Task: estimate the PBEsol + SOC result for tetragonal AgSb2Y (P4/nmm, no. 129).
Answer: electron phonon coupling lambda 0.32, three lowest branches share of lambda 16 %, superconducting temperature 0.00 K, superconducting temperature anisotropic 0.00 K, Sommerfeld coefficient with phonon enhancement 3.7 mJ/(K² mol of formula units) and states of both spins at Fermi level 0.29 per eV per atom

Task: estimate the r²SCAN result for La3Al (Pm-3m).
Answer: electron phonon coupling lambda 2.90, three lowest branches share of lambda 49 %, superconducting temperature 16 K, superconducting temperature anisotropic 16 K, superconducting temperature by McMillan's formula 12 K and superconducting temperature by Allen and Dynes formula 16 K
As measured, La3Al (Pm-3m) has an electron–phonon coupling constant of 0.88 (single crystal, by McMillan's formula, McMillan equation) and a superconducting temperature of 6.06 K (roughly, by heat capacity, on a single crystal).

Q: What does r²SCAN give for orthorhombic Al2BaSi2 (Cmcm, no. 63)?
A: The electron phonon coupling lambda is 0.43, the three lowest branches share of lambda is 22 %, the superconducting temperature is 0.40 K, the superconducting temperature anisotropic is 1.4 K, the superconducting temperature by McMillan's formula is 0.47 K and the superconducting temperature by Allen and Dynes formula is 0.48 K.

Task: estimate the r²SCAN result for α-titanium (P63/mmc, no. 194).
Answer: electron phonon coupling lambda 0.56, three lowest branches share of lambda 68 %, superconducting temperature 2.1 K, superconducting temperature anisotropic 2.4 K, superconducting temperature by McMillan's formula 2.4 K and superconducting temperature by Allen and Dynes formula 2.5 K
In the lab, it shows an electron–phonon coupling constant of 0.38 (by McMillan's formula, from Tc and Debye temperature, mu* = 0.13) and a superconducting temperature of 0.39 K (bulk).